Computed values

Experimentally, KH (Fm-3m) has a linear thermal expansion coefficient of 36 10⁻⁶/K (295 K, quoted from Handbook of Physical Quantities) and a heat capacity of 37.91 J/(mol K) (B1, 298 K). Within DFT-PBE, KH (Fm-3m) (remark: doubtful) is found to have a linear CTE α_avg (300 K) of 39.90 ppm/°C, a Grüneisen constant γ at 300 K of 1.202, a heat capacity C_p at 300 K of 40.00 J/(mol K) and a third-law entropy at 298.15 K of 51.62 J/(mol K).
When RuSe2 (Pa-3) is measured, the linear thermal expansion coefficient is 8.87 10⁻⁶/K (powder, 298 K, X-ray diffraction), the heat capacity is 17.265 cal/(mol K) (298 K) and the standard entropy is 80.61 J/(mol K) (powder, 298.15 K, adiabatic calorimetry). RuSe2 (Pa-3) was studied in DFT-PBEsol, where its lowest optical phonon frequency at Γ (imaginary shown as negative) equals 135.0 1/cm, its linear CTE α_avg (300 K) equals 6.932 ppm/°C, its Grüneisen constant γ at 300 K equals 1.532, its heat capacity C_p at 300 K equals 69.12 J/(mol K) and its third-law entropy at 298.15 K equals 80.37 J/(mol K).
Li2LuGa (Fm-3m, No. 225) (element: Lu) was studied in a learned potential, harmonic, at constant volume, on a structure that the potential relaxed and DFT didn't, where its harmonic phonon heat capacity at 298 K calculated with a machine-learned potential equals 86.4 J/(mol K).
KSrAs (P63/mmc) (element: Sr) was studied in r2SCAN, harmonic, where its r2SCAN first phonon gap ω_top/ω_bottom (no gap = 1) equals 1, its zero-point vibrational energy (ZPVE) from the r2SCAN meta-GGA equals 20.1 meV per atom, its vibrational contribution to the entropy at 298 K using the r²SCAN functional equals 129.9 J/(mol K), its centroid of the Sr-projected phonon DOS calculated with r2SCAN equals 100 1/cm, its mean force constant of Sr (r2SCAN) equals 61 N/m and its one-dimensional root-mean-square displacement of strontium at 0 K from r2SCAN equals 0.0493 Å.
Within PBEsol, harmonic, PuCo3B2 (P6/mmm, No. 191) is found to have a PBEsol first phonon gap edge ratio (upper/lower, 1 if gapless) of 1.15, a PBEsol zero-point energy of 54.6 meV per atom, a PBEsol vibrational entropy S_vib at 298 K of 147.6 J/(mol K) and a constant-volume heat capacity at 298 K (PBEsol, harmonic approximation) of 123.0 J/(mol K).
Within a learned potential, harmonic, at constant volume, on a structure that the potential relaxed and DFT didn't, Rb2GeBr6 (Fm-3m, No. 225) is found to have a harmonic phonon heat capacity at 298 K calculated with a machine-learned potential of 217.8 J/(mol K).
Cd4SeS3 (Cm, No. 8) was studied in PET-OMAD-S (machine-learned potential), where its linear CTE α_avg (300 K) equals 3.030 ppm/°C, its Grüneisen constant γ at 300 K equals 0.346, its heat capacity C_p at 300 K equals 187.52 J/(mol K) and its third-law entropy at 298.15 K equals 306.80 J/(mol K).
antifluorite rubidium telluride (Rb2Te) was studied in DFT-PBEsol, where its linear CTE α_avg (300 K) equals 27.83 ppm/°C, its Grüneisen constant γ at 300 K equals 1.303, its heat capacity C_p at 300 K equals 76.59 J/(mol K) and its third-law entropy at 298.15 K equals 166.77 J/(mol K).
Experimentally, SiC (F-43m) has a linear thermal expansion coefficient of 4.7 10⁻⁶/K (β), a heat capacity of 27 J/(mol K) (3C, 298 K) and a standard entropy of 3.97 cal/(mol K) (cubic, 298 K). Experimentally, SiC (phase not stated) has a Grüneisen parameter of 0.76 (300 K). Within DFT-PBE, 3C-SiC (F-43m) is found to have a linear CTE α_avg (300 K) of 2.511 ppm/°C, a Grüneisen constant γ at 300 K of 0.735, a heat capacity C_p at 300 K of 27.58 J/(mol K) and a third-law entropy at 298.15 K of 17.262 J/(mol K).
In experiments on Cs2UO4 (I4/mmm), the standard entropy is 219.7 J/(mol K) (298 K) and the heat capacity is 152.7 J/(mol K) (298.15 K, calorimetry). Within r2SCAN, harmonic, Cs2UO4 (I4/mmm) is found to have a r2SCAN first phonon gap ω_top/ω_bottom (no gap = 1) of 1.1, a zero-point vibrational energy (ZPVE) from the r2SCAN meta-GGA of 43.5 meV per atom, a vibrational contribution to the entropy at 298 K using the r²SCAN functional of 222.6 J/(mol K) and a C_v (r2SCAN, harmonic, T = 298 K) of 151.9 J/(mol K).
In the lab, BAs (F-43m) shows a linear thermal expansion coefficient of 3.85 10⁻⁶/K (zinc blende, 298 K, temperature-dependent X-ray diffraction), a Grüneisen parameter of 0.84 (300 K, from measured expansion), a heat capacity of 34.99 J/(mol K) (298 K) and a standard entropy of 31.5 J/(mol K) (298 K). Within PET-OMAD-S (machine-learned potential), cubic boron arsenide (BAs) is found to have a linear CTE α_avg (300 K) of 3.868 ppm/°C, a Grüneisen constant γ at 300 K of 0.736, a heat capacity C_p at 300 K of 34.80 J/(mol K) and a third-law entropy at 298.15 K of 33.14 J/(mol K).
CaAgCl3 (R-3c) (temperature: 300) was studied in self-consistent phonons (a learned potential corrected by PBEsol, on DFT's structure as the potential relaxed it when warm), where its lattice vibrational contribution to the entropy at 300 K within SCPH on a PBEsol-corrected potential equals 213.0 J/(mol K).
AgCdBr3 (R3c, No. 161) (element: Ag) was studied in r2SCAN, harmonic, where its r2SCAN first phonon gap ω_top/ω_bottom (no gap = 1) equals 1, its zero-point vibrational energy (ZPVE) from the r2SCAN meta-GGA equals 16.3 meV per atom, its vibrational contribution to the entropy at 298 K using the r²SCAN functional equals 250.0 J/(mol K), its centroid of the Ag-projected phonon DOS calculated with r2SCAN equals 61 1/cm, its mean force constant of Ag (r2SCAN) equals 30 N/m and its one-dimensional root-mean-square displacement of silver at 0 K from r2SCAN equals 0.0578 Å.
When TaC (Fm-3m) is measured, the linear thermal expansion coefficient is 6.5 10⁻⁶/K (ceramic, 298 to 1273 K), the heat capacity is 36.85 J/(mol K) (B1, 300 K, stoichiometric TaC1.00) and the standard entropy is 10.1 cal/(mol K) (S(298.15 K) - S(0 K)). rock-salt tantalum carbide (TaC) was studied in PET-OMAD-S (machine-learned potential), where its linear CTE α_avg (300 K) equals 6.095 ppm/°C, its Grüneisen constant γ at 300 K equals 2.019, its heat capacity C_p at 300 K equals 37.08 J/(mol K) and its third-law entropy at 298.15 K equals 46.72 J/(mol K).
SbTeBr (Pnma, No. 62) was studied in a learned potential, harmonic, on a structure that the potential relaxed and DFT didn't, where its upper-to-lower edge frequency ratio of the lowest phonon band gap (machine-learning potential, 1 if no gap) equals 1, its MLIP zero-point energy E_ZPE equals 18.4 meV per atom and its vibrational entropy at 298 K from a machine-learning potential equals 140.7 J/(mol K).
KCuCdS2 (I-4m2, No. 119) (element: Cu) was studied in a learned potential, harmonic, at constant volume, on a structure that the potential relaxed and DFT didn't, where its harmonic phonon heat capacity at 298 K calculated with a machine-learned potential equals 118.5 J/(mol K).
Experimentally, BN (P63mc) has a linear thermal expansion coefficient of 2.7 10⁻⁶/K (wurtzite, 296 K) and a heat capacity of 16.45 J/(mol K) (w-BN, wurtzite, 298.15 K, adiabatic calorimetry). Experimentally, BN (P63/mmc) has a standard entropy of 15 J/(mol K) (298.15 K, evaluated compilation). Within DFT-PBEsol, w-boron nitride (BN) (P6_3mc, No. 186) is found to have a linear CTE α_avg (300 K) of 1.643 ppm/°C, a Grüneisen constant γ at 300 K of 0.831, a heat capacity C_p at 300 K of 16.318 J/(mol K) and a third-law entropy at 298.15 K of 6.818 J/(mol K).
Experimentally, Na (Im-3m) has a standard entropy of 51.21 J/(mol K) (298 K). Experimentally, Na (bcc, Im-3m) has a linear thermal expansion coefficient of 71 10⁻⁶/K (293 to 373 K). Within DFT-PBEsol, hexagonal close-packed sodium (Na) is found to have a CTE perpendicular to c at 300 K of 47.56 ppm/°C and a third-law entropy at 298.15 K of 47.51 J/(mol K).
Within DFT-PBEsol, zinc aluminum selenide (ZnAl2Se4) (I-4, No. 82) is found to have a lowest optical phonon frequency at Γ (imaginary shown as negative) of 79.66 1/cm, a linear CTE α_avg (300 K) of 7.637 ppm/°C, a Grüneisen constant γ at 300 K of 0.609, a heat capacity C_p at 300 K of 160.37 J/(mol K) and a third-law entropy at 298.15 K of 231.21 J/(mol K).
Within DFT-PBEsol, half-Heusler MgNiSb is found to have a linear CTE α_avg (300 K) of 13.14 ppm/°C, a Grüneisen constant γ at 300 K of 1.695, a heat capacity C_p at 300 K of 72.33 J/(mol K) and a third-law entropy at 298.15 K of 94.89 J/(mol K).
Within PBEsol, quasi-harmonic to first order, at constant pressure, with the electrons' part, if any, YPdPb (P-62m, No. 189) is found to have a C_p at 300 K (PBEsol) of 75.6 J/(mol K).
Experimentally, ZrB2 (P6/mmm) at ambient pressure has a heat capacity of 11.53 cal/(mol K) (single crystal, 298.15 K). Experimentally, ZrB2 (hexagonal, P6/mmm) at ambient pressure has a linear thermal expansion coefficient of 6.9 10⁻⁶/K (293 to 1273 K), a linear thermal expansion coefficient of 6.8 10⁻⁶/K (in the basal plane, 298 to 1273 K) and a linear thermal expansion coefficient of 5.9 10⁻⁶/K (along c, 298 to 1273 K). Within DFT (LDA), AlB2-type zirconium diboride (ZrB2) (external pressure of 10 GPa) is found to have a lowest optical phonon frequency at Γ (imaginary shown as negative) of 490.4 1/cm, a linear CTE α_avg (300 K) of 3.772 ppm/°C, a CTE perpendicular to c at 300 K of 3.193 ppm/°C, a linear thermal expansion coefficient parallel to the c axis at 300 K of 4.931 ppm/°C, a Grüneisen constant γ at 300 K of 1.276 and a heat capacity C_p at 300 K of 45.96 J/(mol K).
inverse perovskite Ti3InC was studied in PET-OMAD-S (machine-learned potential), where its lowest optical phonon frequency at Γ (imaginary shown as negative) equals 163.4 1/cm, its linear CTE α_avg (300 K) equals 7.500 ppm/°C, its Grüneisen constant γ at 300 K equals 1.403, its heat capacity C_p at 300 K equals 105.90 J/(mol K) and its third-law entropy at 298.15 K equals 121.60 J/(mol K).
Within PET-OMAD-S (machine-learned potential), Cu3Au-type LiAu3 is found to have a lowest optical phonon frequency at Γ (imaginary shown as negative) of 90.77 1/cm, a linear CTE α_avg (300 K) of 15.38 ppm/°C, a Grüneisen constant γ at 300 K of 2.229, a heat capacity C_p at 300 K of 97.08 J/(mol K) and a third-law entropy at 298.15 K of 154.44 J/(mol K).
Experiment gives MoB (I41/amd) a heat capacity of 39.4 J/(mol K) (polycrystal, 298.16 K, drop calorimetry) and a standard entropy of 25.3 J/(mol K) (tetragonal, 298 K). Within DFT-PBEsol, molybdenum monoboride (MoB) (I4_1/amd, No. 141) is found to have a lowest optical phonon frequency at Γ (imaginary shown as negative) of 164.1 1/cm, a linear CTE α_avg (300 K) of 5.302 ppm/°C, a Grüneisen constant γ at 300 K of 1.729, a heat capacity C_p at 300 K of 37.40 J/(mol K) and a third-law entropy at 298.15 K of 33.92 J/(mol K).
ilmenite-type cadmium metastannate (CdSnO3) was studied in PET-OMAD-S (machine-learned potential), where its lowest optical phonon frequency at Γ (imaginary shown as negative) equals 100.8 1/cm, its linear CTE α_avg (300 K) equals 9.052 ppm/°C, its Grüneisen constant γ at 300 K equals 1.410, its heat capacity C_p at 300 K equals 101.75 J/(mol K) and its third-law entropy at 298.15 K equals 112.85 J/(mol K).
Within a learned potential, harmonic, on a structure that the potential relaxed and DFT didn't, Sc2NiIrH (P4/mmm, No. 123) (element: H) is found to have an upper-to-lower edge frequency ratio of the lowest phonon band gap (machine-learning potential, 1 if no gap) of 2.15, a MLIP zero-point energy E_ZPE of 65.8 meV per atom, a vibrational entropy at 298 K from a machine-learning potential of 137.5 J/(mol K), a MLIP-predicted mean hydrogen phonon frequency of 1111 1/cm and an rms displacement of H along one axis at 298 K from a machine-learned potential of 0.141 Å.
Within PBEsol, quasi-harmonic to first order, at constant pressure, with the electrons' part, if any, TbBi (Fm-3m) is found to have a C_p at 300 K (PBEsol) of 50.0 J/(mol K).
Cu3Al2InO6 (C2/m, No. 12) was studied in PET-OMAD-S (machine-learned potential), where its linear CTE α_avg (300 K) equals 6.522 ppm/°C, its Grüneisen constant γ at 300 K equals 1.066, its heat capacity C_p at 300 K equals 226.3 J/(mol K) and its third-law entropy at 298.15 K equals 233.8 J/(mol K).
Within self-consistent phonons (a learned potential corrected by PBEsol, on DFT's structure as the potential relaxed it when warm), RbTlO2 (R-3m, No. 166) (temperature: 300) is found to have a vibrational free energy at 300 K (SCPH, PBEsol-corrected ML potential) of -12.2 meV per atom, a lattice vibrational contribution to the entropy at 300 K within SCPH on a PBEsol-corrected potential of 125.2 J/(mol K) and an onset temperature of dynamic stability by SCPH using a PBEsol-corrected machine-learning potential of 0.0 K.
Within a learned potential, harmonic, at constant volume, on a structure that the potential relaxed and DFT didn't, BaBeSi3O8 (P3, No. 143) (element: Ba) is found to have a harmonic phonon heat capacity at 298 K calculated with a machine-learned potential of 200 J/(mol K).
KSr3PaO6 (R-3c, No. 167) (element: Sr) was studied in r2SCAN, harmonic, where its r2SCAN first phonon gap ω_top/ω_bottom (no gap = 1) equals 1.11, its zero-point vibrational energy (ZPVE) from the r2SCAN meta-GGA equals 45.4 meV per atom, its vibrational contribution to the entropy at 298 K using the r²SCAN functional equals 301 J/(mol K), its centroid of the Sr-projected phonon DOS calculated with r2SCAN equals 127 1/cm, its mean force constant of Sr (r2SCAN) equals 99 N/m and its one-dimensional root-mean-square displacement of strontium at 0 K from r2SCAN equals 0.042 Å.